Task: estimate the DFT (r2SCAN) result for Sr<sub>4</sub>Ta<sub>3</sub>O<sub>10</sub> (I4/mmm).
Answer: volume 14 Å³/atom

Q: What does EAM (force field) give for Cu<sub>2</sub>Au<sub>2</sub>Ag (C2/c) (under biaxial strain of +0.75% in the (001) plane)?
A: The volume is 15 Å³/atom.

Task: estimate the DFT (PBEsol) result for Li2O (Fm-3m) (+1.5% uniaxial strain along [111]).
Answer: volume 8 Å³/atom
Experiment gives unstrained Li2O (Fm-3m) a volume of 8.18 Å³/atom (diffraction).

Task: estimate the DFT (r2SCAN) result for ZrV<sub>3</sub>Co<sub>2</sub> (Fmm2).
Answer: volume 14 Å³/atom